MoW₂Ta₂Si₁₀ (space group Fmm2, no. 42) / DFT-r2SCAN / lattice constant a 4.581 Å / lattice constant b 7.930 Å / lattice constant c 22.84 Å
spinel VMg₂O₄, O-site Br, 1-in-16 replacement / DFT-PBEsol / lattice constant a 8.493 Å / mean distance from the doped site to its nearest neighbour 2.481 Å / change in volume per atom 6.071 %
ZrSiO₄ (space group I4₁/amd, no. 141) / B3LYP / lattice constant a 6.658 Å / lattice constant c 6.013 Å; vs measured: a = 6.6, c = 5.98 Å (zircon)
cubic perovskite MnTlCl₃ / rVV10 / lattice constant a 4.995 Å; vs measured: a = 5.02 Å (G0, cubic perovskite, 330 K)
Zr3Sc3Rh4In6 (space group Amm2), at 4 GPa / DFT-r2SCAN / lattice constant a 6.560 Å / lattice constant b 12.77 Å / lattice constant c 7.372 Å / density 8.116 g/cm³ / mean distance to the nearest neighbour 2.801 Å / shortest distance from Sc to its first shell of neighbours 2.745 Å
Al₅C₃N (space group P6₃mc, no. 186) / DFT-r2SCAN / lattice constant a 3.289 Å / lattice constant c 21.68 Å / density 3.023 g/cm³ / mean distance to the nearest neighbour 1.922 Å / shortest distance from C to its first shell of neighbours 1.887 Å / longest distance from C to its first shell of neighbours 2.177 Å; vs measured: a = 3.287, c = 21.634 Å (hexagonal), density = 3.039 g/cm³ (X-ray density, X-ray diffraction)
Sn₅S₂Se₂Te (space group R3m, no. 160) / DFT-r2SCAN / lattice constant a 4.230 Å / lattice constant c 53.62 Å / density 5.655 g/cm³ / mean distance to the nearest neighbour 2.869 Å / shortest distance from Sn to its first shell of neighbours 2.790 Å / longest distance from Sn to its first shell of neighbours 3.322 Å
Ga₂In₂P₃As (space group P1, no. 1) / DFT-r2SCAN / lattice constant a 4.038 Å / lattice constant b 6.992 Å / lattice constant c 13.97 Å
MgGaZn₂ (space group Pmma, no. 51) / DFT-r2SCAN / lattice constant a 4.037 Å / lattice constant b 4.025 Å / lattice constant c 8.071 Å / density 5.694 g/cm³ / mean distance to the nearest neighbour 2.734 Å / shortest distance from Mg to its first shell of neighbours 2.833 Å
Sr3Ti2RhO9 (space group P-3m1), Bi substituting for Ti, 1 in 6 / DFT-r2SCAN / lattice constant a 5.578 Å / lattice constant c 6.827 Å / mean distance from the doped site to its 6 nearest neighbours 2.047 Å / change in volume per atom 2.727 %
SrO₄ (space group P2/m, no. 10) / DFT-PBEsol / lattice constant a 3.425 Å / lattice constant b 3.496 Å / lattice constant c 6.123 Å / density 3.442 g/cm³ / mean distance to the nearest neighbour 1.600 Å / β of the conventional cell 94.18 °
NaB₃O₅ (space group P2₁/c, no. 14) / DFT-PBE / lattice constant a 9.223 Å / lattice constant b 11.129 Å / lattice constant c 12.226 Å / cell angle β 91.13 degrees
CaB₆ (space group Pm3̄m, no. 221) / MS2 / lattice constant a 4.129 Å; vs measured: a = 4.15 Å (CaB6 type (D21))
SnPb₄S₄Se (space group Cm, no. 8) / DFT-HSE06 / lattice constant a 14.04 Å / lattice constant b 4.223 Å / lattice constant c 10.43 Å / density 7.141 g/cm³ / mean distance to the nearest neighbour 2.900 Å / β of the conventional cell 119.7 °
AuCs₃Ge₄ (space group Pmmn, no. 59), -0.5% axial strain in the [010] direction / DFT-r2SCAN / lattice constant a 7.265 Å / lattice constant b 13.09 Å / lattice constant c 6.163 Å / density 5.022 g/cm³ / mean distance to the nearest neighbour 2.966 Å / shortest distance from Ge to its first shell of neighbours 2.546 Å; vs measured: AuCs3Ge4 (Pmmn): a = 7.179, b = 12.993, c = 6.122 Å (on the paper's own axes)
C4H6O2S2 (space group P-1), at 4.5 GPa / HSE06+D3 / lattice constant a 4.869 Å / lattice constant b 5.307 Å / lattice constant c 10.13 Å / density 2.021 g/cm³ / mean distance to the nearest neighbour 1.199 Å / shortest distance from O to its first shell of neighbours 1.020 Å; vs measured: C4H6O2S2 (P-1): a = 5.291, b = 5.784, c = 10.625 Å (single crystal, 153 K, single-crystal X-ray diffraction, on the paper's own axes)
SrZn2GeSi (space group I4mm) / DFT-r2SCAN / lattice constant a 4.364 Å / lattice constant c 10.29 Å / density 5.406 g/cm³ / mean distance to the nearest neighbour 2.658 Å / shortest distance between two atoms 2.457 Å
Sc2InS (space group R-3m), Se substituting for S, 1 in 7 / DFT-r2SCAN / lattice constant a 3.589 Å / lattice constant c 22.69 Å / mean distance from the doped site to its 6 nearest neighbours 2.638 Å / change in volume per atom 1.045 %
Al₆Cu₂Ni₃Co (space group P4mm, no. 99), Al-site Hg (site 2 of 6), Hg doping level: 8.33% / DFT-PBEsol / lattice constant a 2.877 Å / lattice constant c 17.81 Å / mean distance from the doped site to its 14 nearest neighbours 2.763 Å / change in volume per atom 2.251 %
NbCoPb₂O₆ (space group Fm3̄m, no. 225) / DFT-r2SCAN (remark: doubtful: the cells may be in different spin or electronic states, so their differences needn't come from the stated change) / lattice constant a 7.825 Å / density 9.180 g/cm³ / mean distance to the nearest neighbour 2.099 Å
SnMg₂GeN₄ (space group Pmn2₁, no. 31), -1.5% axial strain in the [100] direction / DFT-r2SCAN / lattice constant a 6.434 Å / lattice constant b 5.881 Å / lattice constant c 5.344 Å / density 4.861 g/cm³ / mean distance to the nearest neighbour 1.935 Å / shortest distance from Ge to its first shell of neighbours 1.859 Å
Ni3InSn2 (space group Cmmm) / DFT-r2SCAN / lattice constant a 5.285 Å / lattice constant b 9.139 Å / lattice constant c 4.224 Å / density 8.600 g/cm³ / mean distance to the nearest neighbour 2.611 Å / mean distance from Ni to its 10 nearest neighbours 2.626 Å
ZnN2O6 (space group Pa-3), Si substituting for N, 1 in 8 / DFT-r2SCAN / lattice constant a 7.592 Å / mean distance from the doped site to its 3 nearest neighbours 1.556 Å / change in volume per atom 4.095 %
SnGe₁₅ (space group P4̄2m, no. 111), Ge-site In (site 1 of 6), In doping level: 3.33% / DFT-r2SCAN / lattice constant a 5.742 Å / lattice constant c 11.60 Å / mean distance from the doped site to its 4 nearest neighbours 2.624 Å / change in volume per atom 1.399 %
AlInN₂ (space group P3m1, no. 156) / DFT-r2SCAN / lattice constant a 3.309 Å / lattice constant c 5.456 Å / density 5.450 g/cm³ / mean distance to the nearest neighbour 1.951 Å / shortest distance from In to its first shell of neighbours 2.098 Å / longest distance from In to its first shell of neighbours 2.184 Å
Pb₃Y (space group Pm3̄m, no. 221), Y-site Ca, Ca doping level: 12.5% / DFT-r2SCAN / lattice constant a 4.870 Å / mean distance from the doped site to its 12 nearest neighbours 3.454 Å / change in volume per atom 0.580 %
Cs2TlTiBr6 (space group I4/mmm), I substituting for Br, 1 in 18 / DFT-PBEsol / lattice constant a 7.983 Å / lattice constant c 11.44 Å / mean distance from the doped site to its nearest neighbour 2.805 Å / change in volume per atom 1.319 %
Cd₅SSe₃Te (space group R3m, no. 160) / DFT-r2SCAN / lattice constant a 4.359 Å / lattice constant c 53.46 Å / density 5.430 g/cm³ / mean distance to the nearest neighbour 2.641 Å / shortest distance from S to its first shell of neighbours 2.537 Å / longest distance from S to its first shell of neighbours 2.613 Å
Mg₂SrP₂ (space group P3̄m1, no. 164), +1.6% axial strain in the [0001] direction / DFT-r2SCAN / lattice constant a 4.282 Å / lattice constant c 7.372 Å / density 2.812 g/cm³ / mean distance to the nearest neighbour 2.704 Å / shortest distance from Mg to its first shell of neighbours 2.590 Å / longest distance from Mg to its first shell of neighbours 2.656 Å
Hg3Zn3S4Se2 (space group Cm) / DFT-PBEsol / lattice constant a 14.90 Å / lattice constant b 3.999 Å / lattice constant c 9.668 Å
rock-salt SnAs (space group Fm3̄m, no. 225), external pressure of 4 GPa / DFT-PBEsol / lattice constant a 5.624 Å / density 7.232 g/cm³ / mean distance to the nearest neighbour 2.812 Å / shortest distance from As to its first shell of neighbours 2.812 Å / longest distance from As to its first shell of neighbours 2.812 Å / change in volume -4.751 %; vs measured: SnAs (B1, Fm-3m) at ambient pressure: a = 5.716 Å
Al₃Ga₂In₃P₈ (space group Pm, no. 6) / DFT-r2SCAN / lattice constant a 6.889 Å / lattice constant b 3.980 Å / lattice constant c 13.24 Å